Simulation summary

At the HSEsol level, ZrVTe4 [P-3m1] (1 + 1 superlattice) shows a maximum atom-resolved spin moment of 1.899 Bohr magnetons. At the r²SCAN+rVV10 level, H$_3$PO$_4$ [P2$_1$/c] shows an atomic volume of 9 Å³/atom. When it is measured, the volume is 10.14 Å³/atom (diffraction). According to HSE06 with spin–orbit coupling, conduction electrons in ordered In$_{0.5}$Al$_{0.5}$Se [C2/c] has a thermopower S with 1e+18 carriers/cm³ at 600 K of -419 μV/K, a thermopower S with 1e+19 carriers/cm³ at 600 K of -236 μV/K and a thermopower S with 1e+20 carriers/cm³ at 600 K of -91 μV/K. According to r²SCAN, InTaO4 [Pnc2] (at 300 K) has a frequency at 50% cumulative lattice thermal conductivity for 100 nm grains of 85 cm⁻¹ and a frequency at 90% cumulative lattice thermal conductivity for 100 nm grains of 235 cm⁻¹. According to r²SCAN, hexagonal MnMg3H7 [P6_3/mmc] has an energy above the convex hull of 0.0 meV per atom, a cohesive energy of 2.53 eV atom⁻¹ and a mass density of 2.35 g/cm3. In experiments on MnMg3H7 (P63/mmc), the density is 2.3 g/cm³. At the r²SCAN level, beta-Li$_3$TaO$_4$ [C2/c] shows a Li-projected mean phonon frequency of 351 cm⁻¹, a Ta-projected mean phonon frequency of 180 cm⁻¹ and an O-projected mean phonon frequency of 449 cm⁻¹. According to r²SCAN, LaYRu$_2$Ga$_2$ [P$\bar{3}$m1] has an ε$_2$ at 3 eV excluding the intraband (Drude) term of 13 and an ε$_2$ at 5 eV excluding the intraband (Drude) term of 4.4. At the LDA level, the (001) surface of Ir2Rh [Immm] (8.1 Å film) shows a work function φ of 4.8 eV. According to r²SCAN+U, MnCrF$_4$ [P2$_1$/c] has an atomic volume of 13 Å³/atom. According to r²SCAN, Sr$_2$CaO$_3$ [Fddd] (temperature: 600 K) has a frequency at 50% cumulative lattice thermal conductivity for 100 nm grains of 71 cm⁻¹ and a frequency at 90% cumulative lattice thermal conductivity for 100 nm grains of 163 cm⁻¹. At the r²SCAN level, Ti4SiN2 [Cmcm] shows a spectral reflectance R(λ) at 450 nm of 43 %, a spectral reflectance R(λ) at 550 nm of 51 %, a spectral reflectance R(λ) at 633 nm of 55 % and a spectral reflectance R(λ) at 650 nm of 55 %. According to r²SCAN with HSE06 band edges, N$_{i}$ in ferroelectric LiTaO$_3$ [R3c] has a zero-phonon line (ZPL) for electron capture at q = +3 of 3.02 eV and a ⟨ħω⟩ (e⁻ capture, initial q = +3) of 90 meV.